First-principles data

Task: estimate the r2SCAN meta-GGA result for bismuth silicon oxide (Bi12SiO20) (space group I23).
Answer: strongest Raman line 352 cm-1, strongest Raman line percent of area 49, strongest Raman line efficiency 1300 ×10⁻⁹ per cm per sr, total Raman efficiency 2600 ×10⁻⁹ per cm per sr and mean electronic permittivity 5.24
In experiments on it, the electronic permittivity is 5.7 (long-wavelength limit of the refractive index squared).